DFT results

Within r²SCAN+DMFT at 600 K with a fixed double counting, Li<sub>7</sub>Mn<sub>4</sub>Te<sub>8</sub> (P3m1) (double counting: fixed, bands: r2scan, kelvin: 600) is found to have a magnetic ions' share of the states at the poorer edge of the gap by DMFT, taken as 0 if there is no gap or a wide band sets it of 0.00 % and a mean lasting moment of the Mn atoms by DMFT of 4.50 μB. CsLi2TeI (I4mm) was studied in r²SCAN+rVV10, where its mean Bader charge (Cs) equals 0.79 e, its mean Bader charge (Li) equals 0.88 e, its mean Bader charge (Te) equals -1.64 e and its mean Bader charge (I) equals -0.91 e. Ni3OF5 (P21) was studied in r²SCAN+U, where its formation energy equals -2.00 eV per atom. Within r²SCAN+rVV10, Ca2GeTe3 (Immm) is found to have a mean Bader charge (Ca) of 1.46 e, a mean Bader charge (Ge) of 0.56 e and a mean Bader charge (Te) of -1.16 e. Within HSE06 + SOC, holes in Mg4CdS5 (I-4m2) is found to have a Seebeck coefficient at 300 K (doping 1e+18 per cm³) of 660 μV/K, a Seebeck coefficient at 300 K (doping 1e+19 per cm³) of 462 μV/K, a Seebeck coefficient at 300 K (doping 1e+20 per cm³) of 270 μV/K and a Seebeck coefficient at 300 K (doping 1e+21 per cm³) of 92 μV/K. In experiments on NaF (Fm-3m), the volume is 12.44 Å³/atom (303 K, diffraction). Within PET-MAD-S 1.6 (machine-learned potential), rock-salt NaF (Fm-3m) is found to have a volume of 12.1 Å³ per atom. La<sub>5</sub>Pt<sub>4</sub>AuAl<sub>15</sub> (I4mm) was studied in DFT (r2SCAN), where its reflectance (450 nm) equals 52 %, its reflectance (550 nm) equals 55 %, its reflectance (633 nm) equals 60 % and its reflectance (650 nm) equals 60 %. Within r²SCAN+U, MgCoF<sub>6</sub> (P-31c) is found to have a formation energy of -2.52 eV per atom. Within DFT-PBEsol, MgCN<sub>2</sub> (P6<sub>3</sub>/mmc) (under +6.75% shear between [1-100] and [0001]) is found to have a static dielectric constant of 8.6. FeTiN<sub>2</sub> (R-3m) (nonmagnetic calculation) was studied in DFT (r2SCAN), where its formation energy equals -0.90 eV per atom. KCuHF<sub>6</sub> (P1) was studied in DFT (r2SCAN), where its magnetisation equals 0.10 T. A thin (110)-oriented layer of Ba<sub>3</sub>Pd<sub>2</sub>Ge<sub>4</sub> (film thickness ~8 Å, plane indexed on the ordered lattice, Ni replacing the outermost Pd atoms) was studied in DFT-PBEsol, where its work function equals 3.11 eV. Within r²SCAN+rVV10, Ba<sub>2</sub>Bi<sub>2</sub>S<sub>5</sub> (C2/m) (300 K) is found to have a frequency below which heat is carried in 100 nm grains (50%) of 46 cm-1 and a frequency below which heat is carried in 100 nm grains (90%) of 181 cm-1. As measured, Nb (Im-3m) has a plasma energy of 7.91 eV (from infrared Drude fit, optical) and an electron–phonon coupling constant of 1.16 (femtosecond pump-probe reflectivity). Within DFT (r2SCAN), Nb (Im-3m) is found to have a plasma energy of 9.3 eV, a root mean square Fermi speed of 0.65 ×10⁶ m/s, a states of both spins at Fermi level of 1.39 per eV per atom, an electron phonon coupling lambda of 1.60, a transport electron phonon coupling of 1.43 and a phonon energy below which half of the transport coupling lies of 15 meV. Within DFT (r2SCAN), the (010) surface of YNiGaGe2 (Cmmm) (ending in GaGe over Ni) is found to have a tensile surface stress averaged over directions of 0.3 N/m. Within DFT (r2SCAN), Ni2RhPt (P4/mmm) is found to have a reflectance (450 nm) of 68 %, a reflectance (550 nm) of 72 %, a reflectance (633 nm) of 72 % and a reflectance (650 nm) of 73 %.